Formula & Symmetry & System & Functional & Remark & Result & measured \\
\hline
Li3MnRhO6 & C2 & - & r2SCAN + SOC & - & spin magnetisation 0.11 T & - \\
Pt2MgBaO6 & No. 62 & - & HSE06 & - & computed least direct gap 2.50 eV & - \\
Cd2MgSe2S & No. 36 & fluorine at the selenium position, at the allowed chemical potentials that minimize its formation energy & r2SCAN+rVV10 with HSE06 band edges & further charges may be stable & formation energy with Fermi level in mid gap 1.40 eV & - \\
distorted infinite-layer FeCaO2 & - & - & r2SCAN+U and HSE06 & - & largest shear thickness coupling k2 9.3 %; largest clamped film e31f 0.83 C/m²; largest harvesting figure 6.0 GPa & - \\
VUKCl6 & No. 163 & - & r2SCAN+U+rVV10 & - & electron mass (in the ab plane) 9.2 m_e; electron mass (along c) 12 m_e & - \\
La2Pt3InGa4 & P-4m2 & - & r²SCAN & - & unscreened plasma energy of free electrons 4.24 eV; least unscreened plasma energy over polarisations 2.58 eV; lowest plasmon 13.55 eV; plasmonic quality −ε1/ε2 at 633 nm 0.23; sunlight absorbed by an opaque piece 41 %; daylight through a 10 nm film 30 % & - \\
pyrite FeS2 & Pa-3 & - & r2SCANh & - & bulk modulus 142 GPa & bulk modulus = 139.5 GPa (pyrite, 298 K) \\
Sr5P3H & P63/mcm & - & r2SCAN+rVV10 & - & hole mass (in the ab plane) 0.46 m_e; hole mass (along c) 0.20 m_e & - \\
Am2SrK3O6 & No. 12 & - & r²SCAN & - & computed band gap 0.0 eV & - \\
KMnIrP2 & I-4m2 & - & HSE06 & - & computed band gap 0.0 eV & - \\
L12 FePt3 & Pm-3m & +1.6% biaxial strain in the (001) plane & r²SCAN & not the ground state & net magnetic moment 1.2 μB per atom & unstrained Fe0.25Pt0.75 (alloy, Fm-3m): saturation moment per atom = 0.94 μB (4.2 K, magnetization) \\
ZnPtSc & No. 189 & - & PET-MAD-S 1.6 (machine-learned potential) & - & elastic constant C44 48.30 GPa; Poisson's ratio (Hill average) 0.384; longitudinal speed of sound in a polycrystal 4.012 km/s; transverse speed of sound in a polycrystal 1.739 km/s; elastic Debye temperature 226.7 K & - \\
GaNi3Co4 & No. 139 & - & LDA & - & density of states within about 0.2 eV of the Fermi level 1.190 states/eV per atom; spin polarisation near the Fermi level -65.03 %; largest spin moment on one atom 1.407 μB & - \\
infinite-layer YNiO2 & P4/mmm & - & r2SCAN+SOC & doubtful & largest spin moment on one atom 0.829 μB & - \\
VLiNaBr6 & No. 5 & - & HSE06 & - & sizes of the largest moments within atomic spheres (V) 1.06 μB & - \\
Ag2BaSnS4 (010) (I222)/CaMg2As2 (10-11) (P-3m1) interface & - & - & r2SCAN+rVV10 with HSE06 band edges & - & valence offset (film less substrate) -1.26 eV; conduction offset (film less substrate) -1.78 eV & - \\